Calculated properties

| Formula | Symmetry | System | Method | Theoretical widest gap near the Fermi level [eV] | Theoretical gap between filled and empty levels [eV] | measured |
|---|---|---|---|---|---|---|
| CsBa₂Nb₃O₁₀ | P4/mmm, no. 123 | - | HSE06 hybrid DFT | 2.783 | 2.783 | optical gap = 3.25 eV (with about 10% of Ba₃Nb₅O₁₅ in the sample, at an unstated temperature, by diffuse reflectance, on a powder) |
| SnGe₃Si₆ | R3m, no. 160 | P_Si (site 6 of 6), 1 of 42 replaced | HSE06 hybrid DFT | 0.251 | 0.000 | - |
| WTe₂ | - | Se_Te in a sheet, 12.5% Se substitution | HISS+SOC | 1.150 | 1.150 | - |
| K₂PbCr₂O₈ | R-3m, no. 166 | - | r2SCAN meta-GGA | 2.657 | 2.657 | - |